Simulation summary

According to r²SCAN+rVV10, triclinic O7Si2Te [No. 2] has a total magnetic moment per atom of 0.0 μB per atom.

In experiments on EuOCl (P4/nmm), the volume is 17.54 Å³/atom (diffraction). At the r²SCANh level, PbFCl-type europium oxychloride shows a mean atomic volume of 18 Å³ per atom.

According to PBEsol, tetragonal antimony thiophosphate [No. 82] has a computed minimum vertical band gap of 0.864 eV.

At the HSE06 level, orthorhombic C2CsRb [No. 62] shows a computed lowest direct bandgap of 4.50 eV and a computed band-gap energy (incl. SOC) of 4.50 eV.

At the PBEsol level, CrB-type yttrium monosilicide [No. 63] (remark: doubtful) shows a mean carrier speed at the Fermi energy of 4.296 10⁵ m/s.

According to rev-vdW-DF2, orthorhombic aluminum oxyfluoride [No. 59] has a computed lowest direct bandgap of 5.53 eV.

According to PBEsol, tetragonal lithium cyanamide [No. 139] has a lowest q = 0 optical phonon frequency ν_opt (minus sign if imaginary) of 287.8 cm^-1.

At the r²SCAN+rVV10 level, cubic Br6CuRhTl2 [No. 225] shows a mean atomic volume of 26 Å³ per atom.

According to PBEsol, Pb_{Bi} in a sheet of bismuth oxybromide (1 in 8) has a total spin magnetic moment of the cell of 1 μB and a maximum local spin moment of 0.193 μB.

According to PBEsol, Cs2NaInF6 [Fm-3m] has an arithmetic mean of the Voigt and Reuss shear moduli of 20.01 GPa, a Hill Young's modulus EH of 51.26 GPa, an elastic constant C11 of 64.56 GPa, an elastic constant C12 of 26.09 GPa and an elastic constant C44 of 20.55 GPa.

In the lab, GaO(OH) (orthorhombic, Pnma) shows a density of 5.2 g/cm³. At the r²SCAN level, tetragonal gallium oxyhydroxide [No. 109] shows a ρ_calc of 4.58 g/cm^3, an E_compound − E_competing phases of 99 meV/atom and an energy of cohesion of 4.34 eV atom⁻¹.

At the r²SCAN+rVV10 level, hexagonal actinium trihydride [No. 176] shows a computed energy band gap of 3.1 eV.